Simulation summary

r²SCAN gives AgCuPS4 (I-4) (-1.5% biaxial strain in the (001) plane) (remark: without LO-TO splitting) a highest phonon wavenumber at q = 0 (without LO–TO splitting) of 531 cm^-1.
PBEsol+U gives Cs2EuNb6Br18 (R-3) (remark: without LO-TO splitting) a highest phonon wavenumber at q = 0 (without LO–TO splitting) of 294 cm^-1.
r2SCAN+rVV10 predicts that orthorhombic BaCaTe3Zn (#63) (remark: has imaginary modes; without LO-TO splitting) has a highest phonon wavenumber at q = 0 (without LO–TO splitting) of 211 cm^-1.
rVV10 predicts that Ti3S5Se (R3) (on the lattice of Hf3S5Se) (remark: without LO-TO splitting) has a highest phonon wavenumber at q = 0 (without LO–TO splitting) of 284 cm^-1.
Measurements on ZnO (P63mc) find a highest zone-centre phonon of 551.7 cm⁻¹ (single crystal, 10 K, inelastic neutron scattering). PET-OMat-S+D3(BJ) (machine-learned potential) predicts that ZnO (F-43m) (remark: without LO-TO splitting) has a highest phonon wavenumber at q = 0 (without LO–TO splitting) of 378 cm^-1.
PET-OMAD-S (machine-learned potential) predicts that hexagonal GeN2SiV4 (#187) (remark: without LO-TO splitting) has a highest phonon wavenumber at q = 0 (without LO–TO splitting) of 616 cm^-1.
optB88-vdW predicts that tetragonal AsNbZr (#139) (remark: without LO-TO splitting) has a highest phonon wavenumber at q = 0 (without LO–TO splitting) of 265 cm^-1.
r²SCAN predicts that cubic CsKTe (#216) (remark: without LO-TO splitting) has a highest phonon wavenumber at q = 0 (without LO–TO splitting) of 84 cm^-1.
PBEsol gives Si4Ge3Sn (Pmm2) (+3% biaxial strain in the (010) plane) (remark: without LO-TO splitting) a highest phonon wavenumber at q = 0 (without LO–TO splitting) of 386 cm^-1.
PET-OMat-S (machine-learned potential) gives orthorhombic Cd5MgSTe5 (#25) (remark: without LO-TO splitting) a highest phonon wavenumber at q = 0 (without LO–TO splitting) of 267 cm^-1.
PBEsol predicts that trigonal Cd2MgO3 (#164) (remark: without LO-TO splitting) has a highest phonon wavenumber at q = 0 (without LO–TO splitting) of 496 cm^-1.
PET-MAD-S 1.6 (machine-learned potential) predicts that CuSiNS (R3m) (remark: without LO-TO splitting) has a highest phonon wavenumber at q = 0 (without LO–TO splitting) of 1324 cm^-1.
In experiments on MgSO4 (Pnma), the highest zone-centre phonon is 1256 cm⁻¹ (powder, Raman spectroscopy). r²SCAN predicts that beta-magnesium sulfate (remark: without LO-TO splitting) has a highest phonon wavenumber at q = 0 (without LO–TO splitting) of 1259 cm^-1.
MEAM (force field) gives gamma′-AlPt3 (remark: without LO-TO splitting) a highest phonon wavenumber at q = 0 (without LO–TO splitting) of 358 cm^-1.
PBEsol gives tetragonal Ba2NSbSr (#123) (constrained to the Ba2SrNBi lattice) (remark: without LO-TO splitting) a highest phonon wavenumber at q = 0 (without LO–TO splitting) of 135 cm^-1.
MACE-MPA-0 (machine-learned potential) predicts that Hf3Cu2 (I4/mmm) (at 4 GPa) (remark: without LO-TO splitting) has a highest phonon wavenumber at q = 0 (without LO–TO splitting) of 166 cm^-1.